Calculated properties

Within r2SCAN, the (001) face of triclinic Ba$_{7}$Fe(BO$_{3}$)$_{6}$ (P-1) (top layer Ba, then 3 O and, on the other side, top layer BO, then BaO$_{2}$) is found to have an average surface energy of the two slab faces of 0.69 J m⁻², an occupied surface-state level above the bulk VBM of 0.31 eV and a mean tensile surface stress averaged over in-plane directions of -0.3 N/m.
orthorhombic Ge$_{2}$N$_{2}$O (Imm2) (+1% biaxial strain in the (100) plane) was studied in PBEsol, where its ε$_{s}$ equals 7.9.
tetragonal Cs$_{2}$KSn$_{2}$Cl$_{7}$ (I4/mmm) was studied in r2SCAN+rVV10, where its computed direct gap E$_{g}$,dir with spin-orbit coupling included equals 1.30 eV.
tetragonal GaMo$_{4}$O$_{6}$ (P4/mbm) was studied in r2SCAN, where its formation energy equals -1.69 eV per atom.
Within r2SCAN, cubic YFe$_{4}$Sb$_{12}$ (Im-3) is found to have an average Bader volume of Y of 17.6 Å3, an average Bader volume of Fe of 13.3 Å3 and an average Bader volume of Sb of 26.2 Å3.
The (110) face of tetragonal Ti$_{3}$InAl$_{2}$ (P4/mmm) (8.1 Å film) was studied in r2SCAN, where its DOS near E$_{F}$ (about ±0.2 eV) equals 1.066 states/eV per atom.
Within SevenNet-0 (machine-learned potential), orthorhombic In$_{5}$MnPt$_{6}$ (Immm) (remark: doubtful: it relaxed to a cell whose proportions differ from the given one's by over 8%) is found to have a cell volume per atom of 17.6 Å³/atom.
rhombohedral Fe$_{3}$W(PO$_{4}$)$_{6}$ (R3) was studied in r2SCAN+U, where its (ρλ)_max (worst transport axis) equals 568 ×10⁻¹⁶ Ω m² and its spin polarization P of the electric current equals -100 %.
tetragonal V$_{7}$Mo$_{3}$Cr$_{2}$ (I4/mmm) was studied in r2SCAN, where its magnetic moment per atom equals 0.01 Bohr magnetons per atom.
Within SG4, orthorhombic TaNbMo$_{14}$ (Cmmm) is found to have a DOS near E$_{F}$ (about ±0.4 eV) of 0.576 states/eV per atom.
Within WC, orthorhombic Ti$_{2}$Al (Cmcm) is found to have a DOS near E$_{F}$ (about ±0.2 eV) of 0.944 states/eV per atom.
Within r2SCAN+SOC, K3AcNb2O8 (P-3m1) is found to have a VB spin splitting of 0.00 meV, a linear spin-splitting coefficient for holes of 0.00 eV Å, a spin-orbit-induced spin splitting in the conduction band of 0.00 meV and a conduction-band spin-splitting coefficient α of 0.00 eV Å.
Within HSE06, Na3HoTm2S6 (C2/m) (remark: 4f levels left out) is found to have a computed bandgap energy of 3.26 eV.
Within r2SCAN+rVV10, glassy Nb$_{0.39}$Hf$_{0.33}$Zr$_{0.28}$O$_{2.2}$ (remark: a learned potential made the glass) is found to have a ρ of 6.30 g/cc.
rhombohedral CaMgBiI (R-3m) was studied in r2SCAN+rVV10, where its shear modulus G equals 13 GPa and its Young's modulus (Y) equals 33 GPa.
monoclinic Fe$_{2}$Ni$_{6}$Ir (C2/m) was studied in r2SCAN, where its density of states at the Fermi level equals 0.78 per eV per atom.
Within r2SCAN, tetragonal YZrGe (P4/nmm) is found to have a lowest zone-center optical phonon frequency (negative if imaginary) of 102.7 1/cm.
Within r2SCAN, cubic UNi$_{4}$Zn (F-43m) is found to have an orbital-resolved DOS at E$_{F}$ for U 6d (eV⁻¹ per U atom) of 0.21, an orbital-resolved DOS at E$_{F}$ for U 5f (eV⁻¹ per U atom) of 2.62, an orbital-resolved DOS at E$_{F}$ for Ni 3d (eV⁻¹ per Ni atom) of 0.81 and an orbital-resolved DOS at E$_{F}$ for Zn 3d (eV⁻¹ per Zn atom) of 0.006.
tetragonal Nb$_{3}$Ru$_{4}$Zn (I4/mmm) was studied in r2SCAN, where its plasma energy equals 3.08 eV, its v$_{F}$,rms equals 3.58 ×10⁵ m/s, its resistivity–mean free path product (ρλ) equals 20.5 ×10⁻¹⁶ Ω m², its smallest intraband plasma frequency equals 1.97 eV, its max. plasma freq. equals 3.51 eV and its ρλ product along the best axis equals 15.9 ×10⁻¹⁶ Ω m².
Within r2SCAN, cubic CaScZn$_{4}$ (F-43m) is found to have a mean Bader charge on calcium atoms of 1.28 e, a mean Bader charge on scandium atoms of 1.40 e and a mean Bader charge on zinc atoms of -0.67 e.
Diffusion of yttrium-site gallium via yttrium vacancies in bixbyite Y$_{2}$O$_{3}$ (Ia-3) (triply negative) was studied in HSE06, where its ΔE$_{m}$ for 3D migration equals 2.22 eV and its highest transition state energy for dopant hopping equals 1.49 eV.
orthorhombic MgZnSe$_{2}$ (Pmn2$_{1}$) (on the lattice of MgCdSe2) was studied in B3PW91, where its computed bandgap energy equals 2.30 eV.
Experimentally, unstrained In (I4/mmm) has a volume of 26.02 Å³/atom (diffraction). Within PET-OMat-S (machine-learned potential), In (I4/mmm) (+1% uniaxial strain along [001]) is found to have a cell volume per atom of 27.5 Å³/atom.
hexagonal TaNbPd$_{6}$ (P-6m2) (+1% biaxial strain in the (11-20) plane) was studied in PBEsol, where its DOS near E$_{F}$ (about ±0.2 eV) equals 0.517 states/eV per atom, its strain energy per atom equals 3.793 meV per atom and its mean in-plane stress σ$_{∥}$ (positive = tensile) equals 4.035 GPa.
tetragonal K$_{2}$CdCl$_{2}$Br$_{2}$ (I4/mmm) was studied in r2SCAN, where its cell volume per atom equals 31.7 Å³/atom.
rhombohedral Y$_{2}$MgP (R-3m) was studied in r2SCAN+rVV10, where its density of states at the Fermi level equals 0.59 per eV per atom.
Within r2SCAN, orthorhombic ScHfZr$_{4}$ (Immm) is found to have a position of the reflectivity dip of 600 nm and a minimum reflectance of the dip of 53 %.
tetragonal Pt$_{2}$FeGa (P4/mmm) was studied in r2SCAN, where its mean Bader charge on platinum atoms equals -0.78 e, its mean Bader charge on iron atoms equals 0.78 e and its mean Bader charge on gallium atoms equals 0.78 e.
Within the Boltzmann equation for a metal (on r2SCAN's electron-phonon coupling, with PBEsol's spin-orbit correction), tetragonal BaTa$_{7}$O$_{9}$ (P4/mmm) is found to have an electron λ$_{mfp}$ (300 K, r2SCAN, any SOC correction applied) of 8.4 nm, an electron-phonon resistivity ρ$_{e}$-ph at T = 300 K of 40.89 micro-ohm cm, a r2SCAN resistivity of a square wire of width 8 nm at 300 K, including any spin-orbit correction of 53.4 micro-ohm cm, a r2SCAN Drude scattering time τ of electrons at 300 K, including any SOC correction of 15.3 fs, a ratio of worst-direction to best-direction resistivity in r2SCAN, after any SOC correction of 10.06 and a lowest principal value of ρ$_{e}$-ph at 300 K from r2SCAN with any correction for spin-orbit interaction of 28.62 micro-ohm cm.
Within HSE06+SOC, free carriers (electrons) in tetragonal Ga$_{4}$Sb$_{3}$As (I-42m) is found to have a thermoelectric power (TEP) at 600 K with doping of 1e+18 per cubic centimetre of -416 uV/K, a thermoelectric power (TEP) at 600 K with doping of 1e+19 per cubic centimetre of -233 uV/K and a thermoelectric power (TEP) at 600 K with doping of 1e+20 per cubic centimetre of -104 uV/K.
Within r2SCAN+U, Ba2Sr6MnTi7O24 (Cmm2) is found to have a 2p-projected electron count per O site in the occupied bands of 5.1 and an O 2p-band center vs. VBM (occupied states) of -2.25 eV.
orthorhombic Y$_{2}$Cu$_{2}$O$_{5}$ (Pnma) was studied in r2SCAN+U, where its mass density equals 5.16 g/cc and its decomposition energy (negative if stable) equals 49 meV per atom.